Simulation summary

| crystal | space group | case | theory | theoretical Eg [eV] | observed |
|---|---|---|---|---|---|
| Pd3Cu2In2 | R-3m | (0001) plane strained biaxially by -0.5% | hybrid DFT (HSE06) | 0.0 | - |
| LaCo2Ru | R-3m | - | DFT (r2SCAN) | 0.0 | - |
| In2Ga2NSb3 | P3m1 | sheared by +3.6% between the [11-20] and [0001] axes | DFT (PBEsol) | 0.0 | - |
| VAu2 | Cmcm | - | optB86b-vdW | 0.0 | - |
| Rb2Pb(OH)6 | R-3 | - | hybrid DFT (HSE06) | 3.8 | - |
| scandium mononitride | P42/mnm | constrained to the GaN lattice | HSEsol | 2.7 | unstrained ScN (Fm-3m): band gap = 0.9 eV |
| cadmium(II) chloride | R-3m | two-dimensional structure, 5-layer stack | DFT (r2SCAN) | 4.2 | bulk CdCl2 (R-3m): band gap = 6.4 eV (single crystal, near-normal-incidence reflectance) |
| Fr2SeBr4 | I4/mmm | - | hybrid DFT (HSE06) | 2.9 | - |
| MgSr2Al7 | P-4m2 | constrained to the MgLa2Al7 lattice | HISS | 0.0 | - |
| Hf3Ti2In3 | Immm | +1.2% shear strain between [001] and [100] | hybrid DFT (HSE06) | 0.0 | - |
| K3La2AcS6 | C2/m | - | hybrid DFT (HSE06) | 3.6 | - |
| α-Sr2CrO4 | - | - | DFT (PBEsol) | 0.0 | Sr2CrO4 (I4/mmm): band gap = 0.3 eV (film, in-plane optical conductivity) |